Computed values

r²SCAN predicts that trinickel silicide [I4/mmm, No. 139] has an unscreened intraband plasma energy of 5.33 eV, a lowest principal unscreened plasma frequency of 4.39 eV, a lowest plasmon energy of 19.64 eV, a plasmonic figure of merit −ε′/ε″ at 633 nm of 0.48, an αs (opaque sample) of 36 % and a visible light transmission (VLT) through a 10 nm film of 26 %. HSE06 gives Te vacancy in CsNaTe [P4/nmm] (remark: further charges may be stable) a trap level Et − Ev (2+/1+) of 1.14 eV, a trap depth Ec − Et (2+/1+) of 1.75 eV, a trap level Et − Ev (1+/0) of 2.09 eV and a trap depth Ec − Et (1+/0) of 0.81 eV. r²SCAN gives YbAu2In [Fm-3m] an unscreened intraband plasma energy of 5.42 eV, a lowest plasmon energy of 3.68 eV, an energy width of the transparent range above the plasmon of 0.00 eV, a plasmonic figure of merit −ε′/ε″ at 633 nm of 2.1, an αs (opaque sample) of 19 % and a visible light transmission (VLT) through a 10 nm film of 36 %. r²SCAN predicts that sinhalite (AlMgBO4) (300 K) has a lattice component of thermal conductivity (κl) of 19 W/m·K, an isotope-pure lattice thermal conductivity (LTC) of 19 W/m·K, a lattice thermal conductivity at a crystallite size of 100 nm of 12 W/m·K, a phonon thermal diffusivity Dph of 6.7 mm²/s, an isochoric heat capacity per unit volume of 2.86 MJ/(m³ K) and an anharmonic linewidth/frequency (heat-capacity-weighted, %) of 0.95. LDA predicts that a neutral Cu vacancy (site 3 of 3) in NiCu3 [C2/m] (32-atom cell, Cu-rich) (remark: doubtful: it includes the strain energy of another functional's geometry) has a formation energy E_f of 1.7 eV. optPBE-vdW predicts that NbVAu10 [C2/m] (remark: not the ground state) has a volume per atom of 18 A^3/atom. r2SCAN+rVV10 predicts that rhombohedral SbI3 [R-3] (remark: without LO-TO splitting) has a top zone-centre optical mode of 166 cm^-1. Experiment gives SbI3 (R-3) a highest zone-centre phonon of 177 cm⁻¹ (powder, Au mode, dispersed in Nujol, infrared absorption). PBEsol predicts that Sn4NiCo [R-3m, No. 166] has a lowest q = 0 optical phonon frequency ν_opt (minus sign if imaginary) of 78.58 cm^-1. GW (G₀W₀@r2SCAN) gives Ca2Co3O8 [P-1] a calculated lowest direct bandgap of 1.28 eV, a calculated Eg^SOC of 1.28 eV, a separation of the spin-resolved valence band edges Ev↑ and Ev↓ of 0.04 eV, an energy separation between the spin-up and spin-down conduction band minima of 0.21 eV, a VBM quasiparticle weight Z of 0.63 and a quasiparticle weight at the conduction band minimum of 0.62. r²SCAN predicts that TaTiSc2N4 [P2/m, No. 10] has a width of the photon-energy range with hyperbolic dispersion of 0.04 eV and a mean ε2 over 800–2500 nm (interband only, no Drude term) of 16. r²SCAN predicts that Cu2Au5In [I4/mmm] has an electric field gradient Vzz at Cu of 2.27 ×10²¹ V/m², a Cu-site field-gradient asymmetry parameter of 0.26, a magnitude of the Cu quadrupole coupling constant of 12.1 MHz and a highest Cu NQR frequency of 6.11 MHz. Boltzmann equation in PET-MAD, on a structure that the potential relaxed and DFT didn't gives Pb6GeO8 [P31c, No. 159] (temperature: 300) a mode-averaged relative phonon linewidth ⟨Γ/ω⟩ (MLFF + BTE, 300 K) of 23.49 %. r2SCAN+rVV10 predicts that C15H17N3O2S [P-1, No. 2] has an electron effective mass of 1.90 m0. r²SCAN gives TiHfAs2 [P-3m1, No. 164] an unscreened intraband plasma energy of 3.58 eV, a lowest principal unscreened plasma frequency of 3.13 eV, a lowest plasmon energy of 19.49 eV, an αs (opaque sample) of 51 %, a visible light transmission (VLT) through a 10 nm film of 36 % and a width of the photon-energy range with hyperbolic dispersion of 0.00 eV. r2SCAN with HSE06 band edges gives the 6H-SiC(000-1)/Yb3Ge5 interface (remark: this method failed its lab check) an electron Schottky barrier of 2.27 eV and a hole Schottky barrier of 0.64 eV. r²SCAN gives In2RuLa5 [Pbam, No. 55] an interband ε2 at 0.5 eV of 67, an interband ε2 at 0.75 eV of 47, an interband ε2 at 1 eV of 32, an interband ε2 at 1.25 eV of 25, an interband ε2 at 1.5 eV of 22 and an interband ε2 at 2 eV of 20. r²SCAN gives CuRh9Mo2 [P4/mmm, No. 123] a n(Mo 4d) per atom summed over filled states of 5.0, a molybdenum 4d band centre (filled states only, Fermi level at zero) of -3.45 eV, a n(Rh 4d) per atom summed over filled states of 8.2, a rhodium 4d band centre (filled states only, Fermi level at zero) of -3.11 eV, a n(Cu 3d) per atom summed over filled states of 9.7 and a copper 3d band centre (filled states only, Fermi level at zero) of -2.58 eV. r2SCAN+U gives MnCoNiF6 [P4_2nm, No. 102] a K0 of 112 GPa. r2SCAN+rVV10 gives C2H8N6O2 [Pna21] a mean atoms-in-molecules (AIM) charge on C of 1.99 e, a mean atoms-in-molecules (AIM) charge on H of 0.46 e, a mean atoms-in-molecules (AIM) charge on O of -1.29 e and a mean atoms-in-molecules (AIM) charge on N of -0.85 e. r²SCAN predicts that PbAs2O6 [P63/mcm] has a m* of holes parallel to the (001) plane of 0.99 m0 and a hole effective mass along the c axis of 0.44 m0. r2SCAN+rVV10 shifted to the HSE06 gap gives C3H6ClN3O4 [Cmc2_1, No. 36] a long-wavelength limit of the optical refractive index n∞ of 1.70, a high-frequency relative permittivity of 2.89, a refractive index at 589 nm of 1.73, an optical anisotropy Δn in the long-wavelength limit of 0.071, a birefringence value (Δn) at λ = 589 nm of 0.076 and an Abbe number (νd) of 33. r2SCAN+rVV10 predicts that UCe2Ba3P6 [C2/m, No. 12] has a DOS(EF) of 0.90 per eV per atom. r2SCAN+rVV10 with HSE06 band edges gives the V_O defect in C2H6O2 [P2_12_12_1, No. 19] (4a site at x = 0.01, y = 0.65, z = 0.89, in equilibrium with the competing phases the host would decompose into) (remark: Its formation energy is below zero at every Fermi level, so either the crystal takes up this defect in bulk, or a competing phase that would limit it isn't listed) a formation energy at the VBM for charge state +2 of -3.21 eV, a formation energy at the VBM for charge state +1 of -1.08 eV, a formation energy at the VBM for charge state 0 of -0.24 eV and a formation energy at the VBM for charge state -1 of 6.92 eV. r2SCAN+rVV10 gives CdI2-type stannic selenide (temperature: 300) a c-axis lattice thermal conductivity at 300 K from the Boltzmann transport equation with r2SCAN of 1.51 W/m·K. In the lab, it shows a thermal conductivity of 0.9 W/(m K) (single crystal, along c, 300 K, laser flash).